Calculated properties

We ran r²SCAN + spin-orbit coupling on Sr2YBiO6 (R-3, rhombohedral) and found that its valence spin splitting is 0.00 meV, its valence spin splitting coefficient α is 0.00 eV Å, its conduction spin splitting is 0.00 meV and its conduction spin splitting coefficient α is 0.00 eV Å.
We ran r²SCAN+rVV10 on La5Sb3Br (P63/mcm, hexagonal) and found that its colour CIELAB (L*) is 61, its colour CIELAB (a*) is -1, its colour CIELAB (b*) is -9 and its colour CIELAB (C*) is 9.
When ScMgNi (Cmcm, orthorhombic) is calculated with r²SCAN, the interband ε2 (3 eV) is 10 and the interband ε2 (5 eV) is 4.0.
When grossular garnet Ca3Al2Si3O12 is calculated with r²SCAN+rVV10, the density is 3.63 g/cm³, the energy above competing phases is -43 meV/atom and the cohesive energy is 6.51 eV/atom. Experimentally, Ca3Al2Si3O12 (Ia-3d) has a density of 3.59 g/cm³ (garnet, 298 K).
We ran HSE on KCuScF6 (C2) and found that its sizes of the largest moments within atomic spheres (Cu) is 0.83 μB.
We ran r²SCAN on the Ba2ZnN2(211) surface (I4/mmm, tetragonal) and found that its surface energy is 0.5 J/m2.
We ran r²SCAN on La2ZnTiO6 (P21/c, monoclinic) (remark: without LO-TO splitting) and found that its highest zone-center phonon is 700 cm-1.
We ran r²SCAN on MgSO4 (I41/amd, tetragonal) and found that its volume is 10 Å³/atom. As measured, MgSO4 (Pnma) has a volume of 11.30 Å³/atom (4 K, diffraction).
When MnIr2 (Cmmm, orthorhombic) (ε_[010] = +1.2%, uniaxial) is calculated with GGA-PBEsol, the lowest optical phonon at the zone centre (negative if imaginary) is 102.3 cm⁻¹.
When Ca2NiGe2 (C2/m) is calculated with r²SCAN, the absorption of a small sphere in water (400 to 700 nm) is 18 μm²/μm³ and the absorption of a small sphere in water (700 to 1350 nm) is 7.9 μm²/μm³.
When Rh6PtZn (C2/m) is calculated with r²SCAN, the states at Fermi level with spin-orbit coupling is 1.05 per eV per atom and the cohesive energy with spin-orbit coupling is 4.88 eV/atom.
When wurtzite GaN (P63mc, hexagonal) (ε_[1-100] = -1.2%, uniaxial) is calculated with HSE, the calculated smallest direct gap is 3.171 eV. Experiment gives unstrained GaN (wurtzite, P63mc) a band gap of 3.39 eV (298 K).
When red bronze KMo3O9 is calculated with PBE+U, the calculated band gap is 2.0 eV.
We ran r²SCAN+rVV10 on Pa2OBr8 (Immm, orthorhombic) and found that its hole mass (along c) is 2.8 m_e, its hole mass (along b) is 3.3 m_e and its hole mass (along a) is 4.2 m_e.
When interstitial H in SrNb2O4 (Pbcm) (in the growth that favours it most) is calculated with r²SCAN with HSE06 band edges, the formation energy with Fermi level at valence band top (charge +1) is 1.68 eV and the formation energy with Fermi level at valence band top (charge -1) is 2.27 eV.
We ran r²SCAN+rVV10 on YBiTe (I4/mmm) and found that its field gradient Vzz (Te) is -6.79 ×10²¹ V/m² and its field gradient's asymmetry (Te) is 0.00.
We ran r²SCAN on Pd3Bi (P63/mmc, hexagonal) and found that its absorption of a small sphere in water (400 to 700 nm) is 16 μm²/μm³ and its absorption of a small sphere in water (700 to 1350 nm) is 4.2 μm²/μm³.
When Mg2In2SeS4 (P-3m1, trigonal) is calculated with r²SCAN+rVV10, the bulk modulus is 43 GPa.
We ran Boltzmann equation in PBEsol on MgCo2Mn2O8 (Imm2) (temperature: 300) (remark: without scattering by spins) and found that its mean lattice thermal conductivity at 300 K by the Boltzmann equation in PBEsol is 33.61 W/(m K), its lattice thermal conductivity in its worst direction at 300 K by the Boltzmann equation in PBEsol is 31.48 W/(m K) and its ratio of the best direction's lattice thermal conductivity to the worst's at 300 K by the Boltzmann equation in PBEsol is 1.14.
When Cl_O-Zn_Cu in cuprite (Cu2O) is calculated with HSE (remark: the host may rearrange around Cl_O–Zn_Cu(-1); the host may rearrange around Cl_O(-1)), the binding energy (positive if they attract) (Cl_O(-1) + Zn_Cu(0) → Cl_O–Zn_Cu(-1)) is 0.88 eV.
When Gd3YO6 (Cmc21) is calculated with r²SCAN, the electrons per atom (filled shells, Gd 5d) is 1.2, the band centre from the valence band top (filled shells, Gd 5d) is -2.17 eV, the electrons per atom (filled shells, Gd 4f) is 7.1, the band centre from the valence band top (filled shells, Gd 4f) is -2.08 eV, the electrons per atom (filled shells, Y 4d) is 1.2 and the band centre from the valence band top (filled shells, Y 4d) is -2.24 eV.
When Sr2Ir3PdSb4 (P-4m2, tetragonal) is calculated with r²SCAN, the absorption of a small sphere in water (400 to 700 nm) is 27 μm²/μm³ and the absorption of a small sphere in water (700 to 1350 nm) is 6.7 μm²/μm³.
We ran HSE on SrCaMo2O8 (I-4) and found that its calculated band gap is 5.1 eV.
When ScHf3Ti2 (P-62m, hexagonal) is calculated with r²SCAN, the interband ε2 (3 eV) is 16 and the interband ε2 (5 eV) is 7.3.